DFT results

We ran r2SCAN on Pd₂ZrHf₂ in P4/mbm and found that its plasma frequency is 2.52 eV, its rms Fermi velocity is 2.54 ×10⁵ m/s, its resistivity times mean free path is 21.7 ×10⁻¹⁶ Ω m², its lowest plasma frequency is 2.28 eV, its highest plasma frequency is 2.95 eV and its resistivity times mean free path along best axis is 16.4 ×10⁻¹⁶ Ω m².

When SnCr₃S₈ in R3̄m is calculated with r2SCAN with spin–orbit coupling, the orbital moments (spins along c, Sn) is -0.001 μB and the orbital moments (spins along a, Sn) is -0.002 μB.

When Cu(IO3)2 in P21 (at 300 K) is calculated with r2SCAN, the cubic forces at classical thermal displacements percent of harmonic is 17, the four phonon percent of heat carrying phonons scattering is 14 and the tunnelling percent of conductivity is 20.

When Bi₄Sb₂S₉ in Cm is calculated with r2SCAN+D3(BJ), the hole mass (harmonic mean over directions) is 0.789 m_e.

We ran HSE06 with spin–orbit coupling on hole transport in defect chalcopyrite Al₂ZnSe₄ and found that its Seebeck coefficient at 900 K (doping 1e+18 per cm³) is 762 μV/K, its Seebeck coefficient at 900 K (doping 1e+19 per cm³) is 564 μV/K, its Seebeck coefficient at 900 K (doping 1e+20 per cm³) is 367 μV/K and its Seebeck coefficient at 900 K (doping 1e+21 per cm³) is 183 μV/K.

We ran PET-OMat-S (machine-learned potential) on α-TeO₂ (+2% (001) biaxial strain) and found that its volume is 16 Å³ per atom. Experimentally, unstrained TeO2 (P41212) has a volume of 14.66 Å³/atom (diffraction).

We ran r2SCAN on BiZnPt in F4̄3m and found that its states at the Fermi level is 0.32 per eV per atom.

When an aluminum-on-germanium substitution in wurtz-stannite CdAg₂GeS₄ (at the defect's most favorable μ limit) is calculated with r2SCAN with HSE06 band edges (remark: further charges may be stable), the formation energy with Fermi level in mid gap is 0.29 eV.

When AlSr₂O₃H in I4mm (+3% (110) biaxial strain) is calculated with r2SCAN, the lowest optical phonon at the zone centre (negative if imaginary) is 112.3 cm⁻¹, the mean electronic relative permittivity is 3.492 and the long-wavelength refractive index (mean over directions) is 1.869.

When SbSeCl in C2/m ((100) in-plane biaxial strain of +3%, no out-of-plane cell relaxation) is calculated with HSE06+D3, the calculated smallest direct gap is 1.995 eV.

When PbCa₂SiN₄(213) surface in I4̄2m is calculated with r2SCAN, the surface energy is 0.9 J/m².

When Bi₃CuPd₁₂ in P4/mmm is calculated with r2SCAN, the nearest neighbours (Pd–Cu) is 2.71 Å, the nearest neighbours (Pd–Pd) is 2.71 Å and the nearest neighbours (Pd–Bi) is 2.79 Å.

When Al₂Ba₃As₄ in Pnma is calculated with r2SCAN+rVV10, the energy above hull is 0.0 meV/atom, the cohesive energy is 4.12 eV/atom and the density is 4.88 g/cm³. In the lab, Al2Ba3As4 (orthorhombic) shows a density of 4.909 g/cm³ (200 K, from X-ray cell).

We ran r2SCAN on a neutral vacancy on the tin sublattice in Sn₄TiO₁₀ in P1̄ (lattice site 1a (0 0 0), μ_Sn at the Sn-rich limit) and found that its formation energy is 10.7 eV.

When LaRhSn5 in P4/mmm is calculated with r2SCAN, the elastic constant (C11) is 117 GPa, the elastic constant (C12) is 56.1 GPa, the elastic constant (C13) is 51.1 GPa, the elastic constant (C33) is 110 GPa and the elastic constant (C66) is 39.9 GPa.

When pyrite-type PdN₂(001) surface (thickness t = 12.1 Å) is calculated with vdW-DF-C09 (remark: doubtful: it includes the strain energy of another functional's geometry), the surface energy is -0.1 J/m².